crystal, symmetry, case, functional, remark, result, experiment
rhombohedral Sr₂Mg₃Ga, R3̄m, -, r²SCAN, -, resistivity times mean free path along worst axis 16.8 ×10⁻¹⁶ Ω m², -
Pb3ZnS4, P-43m, -, r²SCAN, -, mean electron mass 0.31 m_e, -
cubic LiIn, Fd3̄m, -, HSE06, -, elastic constant C33 49.9 GPa; elastic constant C44 38.0 GPa; elastic constant C66 38.0 GPa, "C44 26.66 GPa (single crystal, 293 K, ultrasonic)"
SrAu6Al, R-3m, -, r²SCAN, -, mean interband ε2 from 800 to 2500 nm 36, -
Sr4MnTiO8, Cmmm, -, r2SCAN+U, -, mean spins with what they induce (Mn) 3 μB, -
tetragonal BaMgZnGa₂, I4̄m2, "ε_[110] = -1%, uniaxial", MACE-MPA-0 (machine-learned potential), -, volume 24.4 Å³/atom, -
tetragonal ZrNiZn₅, P4/mmm, -, r²SCAN, -, energy of formation -0.25 eV/atom, -
Co2NiCuAl4, Amm2, "In substituting for Al (site 1 of 2), 1 in 16", r²SCAN, -, substitution energy 1.72 eV, -
amorphous Hf70Nb30 oxide, -, -, r2SCAN+rVV10, a learned potential made the glass, Cahill-Pohl minimum thermal conductivity at 300 K 0.92 W/(m K); Cahill-Pohl minimum thermal conductivity at high temperature 1.0 W/(m K); longitudinal speed of sound 4.88 km/s; transverse speed of sound 2.53 km/s, -
rhombohedral CuAlP₂S₆, R3, -, r2SCAN+rVV10, -, volume 19.8 Å³/atom, -
monoclinic Y₆N₅F, C2/m, -, r²SCAN, -, bulk modulus 150 GPa, -
orthorhombic Y₃NiSn₂, Pnma, -, r²SCAN, -, field gradient Vzz (Ni) 5.74 ×10²¹ V/m²; field gradient's asymmetry (Ni) 0.44; quadrupole coupling size (Ni) 22.5 MHz; highest NQR line (Ni) 11.6 MHz, -
O₀.₅₇₁₄In₀.₁₄₂₉Ga₀.₁₄₂₉Zn₀.₁₄₂₉ glass, -, "point defect V(O), averaged over sites", r²SCAN, the same calculation in HSE06 failed its lab check; a learned potential made the glass; only 4 of 12 sites gave a value, transition level above valence band (+2/+1) 2.21 eV; transition level above valence band (+1/0) 1.52 eV, -
orthorhombic CeAm₂N₃, Immm, -, r²SCAN, -, calculated band gap 0.00 eV, -
monoclinic AgPdF₄, P2₁/c, -, r²SCAN, -, mean Bader basin volume (Ag) 18.0 Å³; mean Bader basin volume (Pd) 12.6 Å³; mean Bader basin volume (F) 12.6 Å³, -
cubic TiPdNiGa, F4̄3m, -, PET-OMat-S (machine-learned potential), -, energy of formation -0.55 eV/atom, -
Rb2AgAlSb2, Ibam, -, r2SCAN+rVV10, -, volume 31.3 Å³/atom, -
cubic cesium silicofluoride, Fm3̄m, -, HSE06, -, volume 20.3 Å³/atom, volume 19.52 Å³/atom (diffraction)
monoclinic Pd₂Ag₅, C2/c, -, r²SCAN, -, states at the Fermi level per eV per atom of its element (Pd 4d) 0.27; states at the Fermi level per eV per atom of its element (Ag 4d) 0.042, -
hexagonal ErPd₃Zn₂, P6₃/mmc, (0001) facet, r²SCAN, -, surface energy 1.31 J/m2, -
hexagonal YPtAs, P6₃mc, -, r²SCAN, without LO-TO splitting, top optical phonon 216 cm-1, -
RbInS2, I4/mcm, at 300 K, r2SCAN+rVV10, -, median speed (heat carriers along the best direction) 2.2 km/s; median lifetime (heat carriers along the best direction) 9.9 ps, -
NbSi, P213, -, r²SCAN, -, plasma frequency 3.96 eV; rms Fermi velocity 5.06 ×10⁵ m/s; resistivity times mean free path 16.6 ×10⁻¹⁶ Ω m², -
Ba2V2Te2O11, P21/m, -, r2SCANh, -, volume 16.3 Å³/atom, "volume 16.18 Å³/atom (293 K, diffraction)"